Simulation summary

Formula; Symmetry; Case; Theory; Result; observed
AcPaO₄; I4₁/amd, #141; -; r2SCAN; ρ 9.78 g/cm^3; -
(PHI₃)(PO₂I₂); P1, #1; -; optB86b-vdW; formation energy ΔEcp relative to the most competing phases 173 meV/atom; -
AlB2-type ZrB₂; -; -2.4% biaxial strain in the (11-20) plane; PET-OMat-S (machine-learned potential); "energy relative to the unstrained structure 22.51 meV/atom; ⟨σ∥⟩ (tension positive) -15.27 GPa"; -
Tl₂NaRhF₆; Fm-3m, #225; -; PBEsol; volume per atom 15 Å3/atom; volume = 15.49 Å³/atom (diffraction)
glaserite-type K₁.₅Na₀.₅SeO₄; P-3m1, #164; +3% uniaxial strain along [1-100], other dimensions held; r2SCAN; "energy relative to the unstrained structure 2.547 meV/atom; uniaxial stress (tension positive) 1.650 GPa"; -
K₂Cu₂TiS₄; P4₂/mcm, #132; -; HSE06; theoretical band gap 2.6 eV; band gap = 2.04 eV (optical absorption)
CdPbO₃; R-3c, #167; -; MACE-MPA-0 (machine-learned potential); lowest optical-branch frequency at the BZ center (negative for an imaginary mode) -162.4 cm-1; -
CuScTi₂S₆; R-3, #148; -; r2SCAN+rVV10; "ρ 3.57 g/cm^3; formation energy ΔEcp relative to the most competing phases 39 meV/atom; atomisation energy per atom 5.16 eV/atom"; -